First-principles data

| formula | symmetry | system | method | remark | result | measured |
|---|---|---|---|---|---|---|
| rutile ZnF2 | - | +2.4% biaxial strain in the (001) plane, other dimensions held | PBE0@PBE | - | calculated band gap E_g 6.70 eV | unstrained ZnF2 (P42/mnm): band gap = 7.0 eV |
| HfWNb2N4 | P-6m2 | - | PBE | - | calculated band gap E_g 0.00 eV | - |
| ThHg3 | P63/mmc | - | r2SCAN | - | mass density 13.92 g/cm3; energy relative to competing phases -34 meV per atom; E_coh 2.14 eV per atom; total DOS at the Fermi energy 0.52 per eV per atom | ThHg3 (Ni3Sn type, P63/mmc): density = 14.39 g/cm³ (calculated from X-ray lattice parameters) |
| BaTl2Bi2Se2 | R-3m | - | r2SCAN+rVV10 | - | mean atomic volume 34.3 Å³/atom | - |
| Hf2CP | R-3m | - | PBEsol | - | density of states within about 0.2 eV of the Fermi energy 0.300 states/eV per atom; Fermi velocity averaged over the Fermi surface 6.970 10⁵ m/s; unscreened plasma energy averaged over polarisation directions 5.250 eV; intraband plasma frequency ω_p (E ∥ ab) 5.922 eV; Drude plasma frequency for light polarized along c 3.540 eV; bulk resistivity × MFP, directional mean 12.84 10⁻¹⁶ Ω m² | - |
| as-grown cubic BN with 10^18.8 cm⁻³ Be doping (growth conditions: 900 °C, anion share 0) | - | - | VASP (PBEsol with hybrid band edges) | in holes, at the solubility limit | common logarithm of the doping limit per cubic centimetre 10.45 | - |
| Tm2TeO6 | P-31m | - | r2SCAN+rVV10 | 4f moments left out | magnetic moment 0.00 μB per atom | - |
| NaBaNiGa | Cmcm | wavelength: 633, thickness: 10 | PBEsol, for the best-conducting or the mean polarisation | - | lowest plasmon energy ħω_p (highest-conductivity or averaged polarization) 9.29 eV | - |
| Rb2TeS4 | C2/m | - | r2SCAN+rVV10 | - | static ε_r 14.0 | - |
| bcc K | - | - | PBEsol | - | density of states within about 0.2 eV of the Fermi energy 0.735 states/eV per atom; Fermi velocity averaged over the Fermi surface 8.368 10⁵ m/s; unscreened plasma energy averaged over polarisation directions 4.236 eV; bulk resistivity × MFP, directional mean 21.71 10⁻¹⁶ Ω m² | plasma energy = 3.72 eV (bcc, optical) |
| chalcopyrite LiAlTe2 | - | - | r2SCAN | - | electron effective mass 0.42 m_e | - |
| CaAlGe | P-6m2 | - | PBE | - | mass density 3.34 g/cm3; energy relative to competing phases 44 meV per atom; E_coh 3.47 eV per atom; total DOS at the Fermi energy 0.36 per eV per atom | - |
| RbCd5As | P4/nmm | - | the learned potential PET-MAD, at its own relaxed structure and not DFT's | - | V_0 (MLIP-relaxed structure) 24.85 Å³/atom; formation energy from a machine learning potential at its own optimized geometries -0.164 eV per atom; MLIP energy above competing phases (MLIP-relaxed structures) 81 meV per atom | - |
| Cs2LiVO4 | Pmn21 | - | G0W0 with spin-orbit coupling | - | calculated band gap E_g 6.62 eV | Cs2LiVO4 (orthorhombic Cmc21): band gap = 3.7 eV (powder, UV-vis-NIR diffuse reflectance) |
| zinc-blende ZnSe | F-43m | +3% biaxial strain in the (110) plane | GW (G₀W₀@PBE) | - | calculated band gap E_g 1.96 eV | unstrained ZnSe (cubic, F-43m): band gap = 2.6 eV |
| LiCoPO4 | Cc | - | r2SCAN+U | - | mean atomic volume 12.0 Å³/atom | LiCoPO4 (Pnma): volume = 10.12 Å³/atom (298 K, diffraction) |
| Ba2LuBiO6 | R-3 | - | r2SCAN | - | calculated band gap E_g 2.28 eV | - |
| Cs2SnGe3O9 | P63/m | - | r2SCAN+rVV10 | - | enthalpy of formation -2.00 eV per atom | - |
| BaPd(SeO3)2 | C2/c | - | r2SCAN+rVV10 | - | mean atomic volume 16.8 Å³/atom | - |
| LuAgSe2 | R3m | - | r2SCAN+rVV10 | - | mean atomic volume 25.1 Å³/atom | - |
| BGaP2 | R3m | - | PET-OMat-S (machine-learned potential) | - | enthalpy of formation -0.15 eV per atom | - |
| BaPb2As2 | P-3m1 | - | r2SCAN+rVV10 | - | mass density 7.14 g/cm3; energy relative to competing phases 21 meV per atom; E_coh 3.59 eV per atom | - |
| Bi(BF4)F2 | P-42m | - | r2SCAN | - | magnetic moment 0.00 μB per atom | - |
| wurtzite CdTe | P63mc | (11-20) surface, 11.5 Å film | r2SCAN | - | surface energy per unit area 0.24 J/m² | - |